Within r2SCAN, K2SnTe5 in I4/mcm is found to have a heat of formation of -0.65 eV atom⁻¹.
kesterite-type ZnCu₂GeTe₄ was studied in r2SCAN+rVV10, where its slope of ω(P) for the highest-energy phonon equals 5.0 cm-1/GPa, its Grüneisen parameter of the highest-frequency mode equals 1.30, its minimum mode Grüneisen parameter γ_min (ω ≥ 50 cm-1) equals -1.6 and its elastic bulk modulus equals 57 GPa.
Within SevenNet-l3i5 (machine-learned potential), AlAg₄Y in No. 216 is found to have a lowest zone-centre optic mode frequency (negative when imaginary) of -40.82 cm-1.
Within r2SCAN, HfY₃Li₃S₈ in No. 166 is found to have an electron band mass of 0.60 m₀.
Within r2SCAN, ZnHo₂BaO₅ in No. 62 is found to have an average Bader charge of Ba of 1.54 e, an average Bader charge of Ho of 2.15 e, an average Bader charge of Zn of 1.23 e and an average Bader charge of O of -1.41 e.
Within optB88-vdW, omega-phase titanium (+1.5% axial strain along [0001] at fixed cross-section) is found to have a computed energy gap of 0.00 eV. In the lab, unstrained Ti (hexagonal) shows a band gap of 0 eV (a metal, no gap).
Within r2SCAN+rVV10, Bi₂YNa₃Se₆ in No. 12 is found to have a principal EFG component V_zz at the Y site of 0.53 ×10²¹ V/m², an EFG asymmetry parameter η at the Y site of 0.35, a principal EFG component V_zz at the Bi site of -1.20 ×10²¹ V/m², an EFG asymmetry parameter η at the Bi site of 0.09, a size of the Bi NMR quadrupolar coupling C_Q of 12.2 MHz and a maximum bismuth nuclear quadrupole resonance (NQR) frequency of 2.04 MHz.
The (10-10) surface of Ba2MgSn6 in P-3m1 (12.0 Å film) was studied in r2SCAN, where its specific surface energy equals 0.41 J/m^2.
a film of hexagonal tungsten carbide (112̄0) on fcc cobalt(111) was studied in r2SCAN+rVV10, where its ideal work of separation equals 4.51 J/m^2, its shortest nearest-neighbour distance across the interface equals 1.94 Å and its contact potential V_c equals -0.46 eV.
Within r2SCAN+D3(BJ), a sheet of GeP (two layers, parallel, P over Ge) is found to have a binding energy per unit area between the two layers of 0.308 J/m^2.
Within r2SCAN, Al₄Mg₄Y₅ in No. 87 is found to have a width of the photon-energy range with hyperbolic dispersion of 0.00 eV and a mean imaginary part of the interband dielectric function from 800 to 2500 nm of 43.
Within r2SCAN+U, Fe2Te4O11 in P21/c is found to have an average Bader charge of Fe of 1.96 e, an average Bader charge of Te of 2.41 e and an average Bader charge of O of -1.23 e.
In₂AgCaBr₅ in No. 36 was studied in r2SCAN+rVV10, where its principal EFG component V_zz at the Ag site equals 8.38 ×10²¹ V/m², its EFG asymmetry parameter η at the Ag site equals 0.56, its principal EFG component V_zz at the Ca site equals 0.63 ×10²¹ V/m², its EFG asymmetry parameter η at the Ca site equals 0.50, its size of the Ca NMR quadrupolar coupling C_Q equals 0.623 MHz and its maximum calcium nuclear quadrupole resonance (NQR) frequency equals 0.130 MHz.
Within r2SCAN, calcium magnesium silicide in No. 62 is found to have a length of lattice vector a of 7.473 Å, a unit-cell edge length b of 4.428 Å, a c-axis lattice parameter of 8.262 Å, a density of 2.246 g/cm³ and an average nearest-neighbour interatomic distance of 2.849 Å. Measurements on it find a = 7.475, b = 4.427, c = 8.315 Å (296 K, diffraction, on the paper's own axes).
RbMnAs2O7 in P-1 was studied in HSE06, where its max abs(m) in Mn atomic spheres equals 3.35 μ_B.
Within r2SCAN+U, KMo(SO4)2 in P-3 is found to have a size of the Mo NMR quadrupolar coupling C_Q of 1.52 MHz, a maximum molybdenum nuclear quadrupole resonance (NQR) frequency of 0.455 MHz, a principal EFG component V_zz at the S site of -3.44 ×10²¹ V/m², an EFG asymmetry parameter η at the S site of 0.00, a size of the S NMR quadrupolar coupling C_Q of 5.78 MHz and a maximum sulfur nuclear quadrupole resonance (NQR) frequency of 2.89 MHz.
RbCeSe2 in R-3m was studied in r2SCAN+rVV10, where its E_above_hull equals 0.0 meV atom⁻¹, its E_coh equals 4.66 eV atom⁻¹ and its density equals 4.84 g/cm³.
Cu₄TeSe₂S in No. 82 was studied in r2SCAN, where its G-modulus equals 13.7 GPa, its elastic modulus equals 38.8 GPa, its Poisson ratio equals 0.42, its density equals 5.81 g/cm³, its K equals 76.9 GPa and its universal anisotropy index (5G_V/G_R + K_V/K_R − 6) equals 1.6.
Ba4Pt5P5 in Cmcm was studied in r2SCAN, where its average Bader charge of Ba equals 1.33 e, its average Bader charge of Pt equals -0.61 e and its average Bader charge of P equals -0.46 e.
The (101̄) face of MgCuBiS₃ in No. 11 (Bi-terminated, with S beneath, from the bulk band edges) was studied in r2SCAN, where its E_vac − E_CBM equals 2.92 eV.
Within r2SCAN, Ca5SeS4 in C2/m is found to have an electron band mass of 0.43 m₀.
AlGa₄As₅ in No. 82 was studied in r2SCAN, where its volume per atom equals 22.8 Å³ per atom.
Nb₃GaNa₆Si₆O₂₄ in No. 1 was studied in r2SCAN, where its total magnetic moment per atom equals 0.00 μ_B/atom.
triclinic H3BO3 in P-1 was studied in r2SCAN+rVV10, where its C11 equals 20.0 GPa, its C12 equals 4.6 GPa, its C13 equals 3.9 GPa, its C22 equals 61.0 GPa, its C23 equals 28.7 GPa and its C33 equals 65.4 GPa.
Within r2SCAN+U, NiBi₂O₆ in No. 136 is found to have a mean on-site force constant Φ_ii of Bi of 411 N/m, a mean on-site force constant Φ_ii of Ni of 178 N/m and a mean on-site force constant Φ_ii of O of 183 N/m.
Within r2SCAN, Al₅PdCo₂Hf₂ in No. 127 is found to have a lightness in the CIE L*a*b* color space of 79, a CIELAB a* (+ red, − green) of 1, a CIE 1976 b* coordinate of 8 and a CIE 1976 a,b chroma of 8.
SbP₂O₇ in No. 14 was studied in r2SCAN, where its E_above_hull equals 0.0 meV atom⁻¹, its E_coh equals 4.97 eV atom⁻¹, its density equals 3.69 g/cm³ and its spin-orbit-corrected formation energy per atom equals -2.049 eV atom⁻¹.
Within PBEsol, SrPbMo2O8 in I-4 is found to have a heat of formation of -2.26 eV atom⁻¹.
C₈H₁₂Cl₆N₆O₂Sn in No. 2 was studied in r2SCAN+rVV10, where its volume per atom equals 12.1 Å³ per atom. In experiments on C8H12Cl6N6O2Sn (P-1), the volume is 12.55 Å³/atom (295 K, diffraction).
Within r2SCAN, NiLa₂B₁₀ in No. 55 is found to have an unscreened Drude plasma energy of 2.90 eV, a minimum unscreened plasma energy over polarizations of 2.55 eV, a lowest bulk plasmon energy of 16.50 eV, a solar absorptance at zero transmittance of 55 %, a T_lum (film thickness 10 nm) of 39 % and a width of the photon-energy range with hyperbolic dispersion of 0.00 eV.
Within r2SCAN, Ti₄CaSr₃O₁₂ in No. 5 is found to have an E_above_hull of 10 meV atom⁻¹, an E_coh of 6.46 eV atom⁻¹ and a density of 4.85 g/cm³.
Within r2SCAN+rVV10, AuAgY₂S₄ in No. 187 is found to have an E_above_hull of 85 meV atom⁻¹, an E_coh of 4.97 eV atom⁻¹, a density of 4.81 g/cm³ and a spin-orbit-corrected formation energy per atom of -1.468 eV atom⁻¹.